How well do first-principles methods describe calcite (CaCO3)?

C66. Calculations give 49.4 GPa with LDA, 46.9 GPa with HSE06, 44.8 GPa with BEEF-vdW, 47.2 GPa with B3LYP, 41.1 GPa with revPBE, 46.8 GPa with r²SCAN, 43.7 GPa with GGA-PBE, 45.6 GPa with GGA-PBEsol, 45.3 GPa with AM05, 47.7 GPa with r²SCAN+rVV10, 49 GPa with HSE06+D3, 47 GPa with PBE0, 49.8 GPa with LAK and 47.5 GPa with r²SCAN+D4. Experiment gives 43.3 GPa (calcite, single crystal).

Formation energy. Calculations give -2.593 eV/atom with LDA, -2.308 eV/atom with GGA-PBE, -2.36 eV/atom with GGA-PBEsol, -2.418 eV/atom with HSEsol, -2.415 eV/atom with optB86b-vdW, -2.458 eV/atom with LAK, -2.467 eV/atom with optB88-vdW, -2.3 eV/atom with MS2, -2.463 eV/atom with r²SCAN+D3, -2.402 eV/atom with rev-vdW-DF2, -2.361 eV/atom with PBE0, -2.351 eV/atom with HSE06, -2.526 eV/atom with SCAN+rVV10 and -2.433 eV/atom with r²SCAN. Measurements give -1206.9 kJ/mol, or -2.5017 eV/atom (formation enthalpy, calcite).

Poisson's ratio. Calculations give 0.311 with PBE0, 0.32 with r²SCAN, 0.317 with MS2, 0.313 with AM05, 0.306 with B3LYP, 0.298 with RPBE, 0.321 with optB86b-vdW, 0.323 with GGA-PBEsol, 0.312 with GGA-PBE, 0.319 with rev-vdW-DF2, 0.335 with LDA, 0.319 with HSEsol, 0.328 with r²SCAN+rVV10 and 0.311 with HSE06. Measurements give 0.32 (calcite, isotropic polycrystal average).

Electronic dielectric constant. Calculations give 2.75 with PBE+D3, 2.57 with HSEsol, 2.72 with revPBE+D3, 2.65 with RPBE, 2.68 with BLYP, 2.794 with GGA-PBEsol, 2.86 with LDA, 2.52 with HSE06, 2.64 with r²SCAN+D3, 2.719 with GGA-PBE, 2.63 with r²SCAN, 2.52 with PBE0, 2.64 with r²SCAN, on the r²SCAN+rVV10 structure and 2.48 with r²SCAN0. Measurements give 2.182 (calcite, along c, extrapolated from visible refractive index, refractive index dispersion), 2.63 (in the basal plane, infrared reflectance), 2.17 (along c, infrared reflectance) and 2.683 (calcite, in the basal plane, extrapolated from visible refractive index, refractive index dispersion).

Lattice thermal conductivity at 300 K. Calculations give 3.53 W/(m K) with Boltzmann equation in PET-MAD, on a structure that the potential relaxed and DFT didn't, by the Boltzmann equation in a learned potential, 3.288 W/(m K) with PET-MAD-S 1.6 (machine-learned potential), 2.79 W/(m K) with Boltzmann equation in r²SCAN, 3.046 W/(m K) with GGA-PBEsol, 3.078 W/(m K) with PET-OMAD-S (machine-learned potential), 3.034 W/(m K) with r²SCAN and 4.319 W/(m K) with PET-OMat-S (machine-learned potential). Experiment gives 4.64 W/(m K) (thermal conductivity, calcite), 3.2 W/(m K) (thermal conductivity, 313 K, Colora Thermoconductometer), 3.6 W/(m K) (thermal conductivity, calcite, 298 K, average of literature measurements, mostly 20-35 C) and 3.59 W/(m K) (thermal conductivity, calcite).

Lattice constant a. Calculations give 5.006 Å with GGA-PBEsol, 5.054 Å with GGA-PBE, 5.002 Å with PBE0, 5.003 Å with HSE06, 4.947 Å with LDA, 5.008 Å with vdW-DF-cx, 5.042 Å with revPBE+D3, 5.021 Å with optB88-vdW, 4.993 Å with r²SCANh, 5.036 Å with rVV10, 5.021 Å with r²SCAN, 5.076 Å with BLYP, 4.994 Å with r²SCAN+rVV10 and 5.083 Å with vdW-DF2. Experiment gives 4.99 Å (calcite) and 5.018 Å (calcite, natural red vein calcite, minor impurities).

Bulk modulus. Calculations give 78.9 GPa with HSE06, 83 GPa with r²SCAN, 80.6 GPa with HSE06+D3, Reuss's bound, as under hydrostatic pressure, 81.12 GPa with GGA-PBEsol, 80.3 GPa with rev-vdW-DF2, 92.4 GPa with LDA, 82.4 GPa with r²SCAN+rVV10, Reuss's bound, as under hydrostatic pressure, 67.7 GPa with BEEF-vdW, Reuss's bound, as under hydrostatic pressure, 74.8 GPa with vdW-DF-cx, Reuss's bound, as under hydrostatic pressure, 63.5 GPa with revPBE, Reuss's bound, as under hydrostatic pressure, 78.3 GPa with vdW-DF3-opt2, Reuss's bound, as under hydrostatic pressure, 73.7 GPa with B3LYP, Reuss's bound, as under hydrostatic pressure, 70.5 GPa with PBE, Reuss's bound, as under hydrostatic pressure and 73.6 GPa with GGA-PBE. Measurements give 74.68 GPa (calcite, 298 K, adiabatic, Hill average of single-crystal stiffnesses, ultrasonic pulse), 71 GPa (calcite) and 74.8 GPa (calcite, isotropic polycrystal average).

Young's modulus. Calculations give 93 GPa with r²SCAN0, 91.3 GPa with LDA, 89.5 GPa with PBE0, 77.9 GPa with RPBE, 90 GPa with r²SCAN+rVV10, 88.5 GPa with optB88-vdW, 92.3 GPa with HSE06+D3, 86.24 GPa with GGA-PBEsol, 87.5 GPa with rev-vdW-DF2, 83.8 GPa with revTPSS, 87.3 GPa with rVV10, 89 GPa with r²SCAN, 91.8 GPa with HSEsol and 83 GPa with GGA-PBE. Measurements give 84.3 GPa (calcite) and 84 GPa (calcite, polycrystal, quasi-isotropic average).

Longitudinal speed of sound. Calculations give 6.764 km/s with GGA-PBEsol and 6.86 km/s with r²SCAN. Experiment gives 6.26 km/s (calcite, average for zero-porosity isotropic aggregate) and 6.539 km/s (295 K, Voigt-Reuss-Hill average of measured elastic constants).

Lattice constant c. Calculations give 17.24 Å with GGA-PBE, 17.13 Å with HSE06, 17.6 Å with revPBE, 16.85 Å with r²SCAN+D3, 16.43 Å with LDA, 16.86 Å with GGA-PBEsol, 16.89 Å with SCAN, 16.99 Å with revPBE+D3, 16.96 Å with r²SCAN, 17.14 Å with revTPSS, 17.15 Å with PBE0, 16.87 Å with optB86b-vdW, 16.8 Å with r²SCAN+rVV10 and 16.97 Å with LAK. Measurements give 17.04 Å (calcite), 17.1 Å (calcite), 17.009 Å (calcite, natural white calcite, minor impurities) and 17.044 Å (calcite, powder, 300 K, energy-dispersive XRD).